DFT results

monoclinic Pb$_3$S$_2$Cl$_2$ (C2/m) was studied in PBEsol, where its calculated band gap equals 1.31 eV. monoclinic CaHfGe$_2$O$_7$ (C2) was studied in HSE06, where its calculated band gap equals 5.89 eV. triclinic C$_{10}$H$_{12}$As$_2$O$_4$ (P-1) was studied in HISS+SOC, where its calculated band gap equals 5.32 eV. orthorhombic La$_3$GaO$_6$ (Cmc2$_1$) was studied in r2SCANh, where its calculated band gap equals 5.31 eV. Within HSE06, tetragonal ZrN$_2$ (I4/mcm) is found to have a calculated band gap of 0.00 eV. γ-TiAl (+1% [001] uniaxial strain, lateral dimensions fixed) was studied in HSE06, where its calculated band gap equals 0.00 eV. When unstrained TiAl (phase not stated) is measured, the band gap is 0 eV (metallic, no gap). orthorhombic Rb$_2$S$_3$ (Cmc2$_1$) was studied in r2SCAN+rVV10, where its calculated band gap equals 1.58 eV. Within evGW0@r2SCAN, tetragonal CaCdO$_2$ (P4/mmm) (1/1 SL) is found to have a calculated band gap of 1.58 eV. As measured, Cd0.5Ca0.5O (alloy, Fm-3m) has an optical gap of 2.83 eV.